[GAM] ScPtCoIn (F-43m): softest optical mode frequency at q = 0 (negative if unstable) = 139.5 1/cm
[PET-OMat-S (machine-learned potential)] Na2AlGaS4 (I-4): softest optical mode frequency at q = 0 (negative if unstable) = 90.62 1/cm
[DFT-r2SCAN] K2TlCl3 (Immm), biaxially strained by +1% in the (100) plane: softest optical mode frequency at q = 0 (negative if unstable) = 45.35 1/cm
[DFT-r2SCAN] SnAs3 (Pmm2): softest optical mode frequency at q = 0 (negative if unstable) = -147.4 1/cm
[MACE-MPA-0 (machine-learned potential)] CsMg4Sb3 (P4/mmm), pressure: 2 GPa: softest optical mode frequency at q = 0 (negative if unstable) = 47.00 1/cm
[PET-OMAD-S (machine-learned potential)] LuScIn4S8 (C2/m): softest optical mode frequency at q = 0 (negative if unstable) = 35.38 1/cm
[PET-OMat-S (machine-learned potential)] ZB gallium arsenide, sheared by +1.5% between the [110] and [001] axes: softest optical mode frequency at q = 0 (negative if unstable) = 249.5 1/cm
[DFT-PBEsol] Ga3NAs2 (I-4m2), biaxially strained by +0.5% in the (001) plane: softest optical mode frequency at q = 0 (negative if unstable) = 64.74 1/cm
[MACE-MPA-0 (machine-learned potential)] Ca3ZnO4 (Cmmm): softest optical mode frequency at q = 0 (negative if unstable) = -59.80 1/cm
[PET-OMat-S (machine-learned potential)] Ca3Fe2PbO9 (P-3m1), on the lattice of Ba3Fe2PbO9: softest optical mode frequency at q = 0 (negative if unstable) = -168.1 1/cm
[DFT-PBEsol] AlN (F-43m), -1.5% uniaxial strain along [111]: softest optical mode frequency at q = 0 (negative if unstable) = 657.8 1/cm, κl,avg (300 K) = 298.8 W/m·K, κph(300 K) perpendicular to the c axis = 293.8 W/m·K, c-axis κ_lat at 300 K = 309.0 W/m·K, κl,avg (300 K, no isotope scattering) = 299.4 W/m·K [experimental value: unstrained AlN (2H, P63mc): thermal conductivity 2.85 W/(cm K); unstrained AlN (P63mc): thermal conductivity 285 W/(m K) (295 K)]
[DFT-PBEsol] SrPtF (R-3m): softest optical mode frequency at q = 0 (negative if unstable) = 67.16 1/cm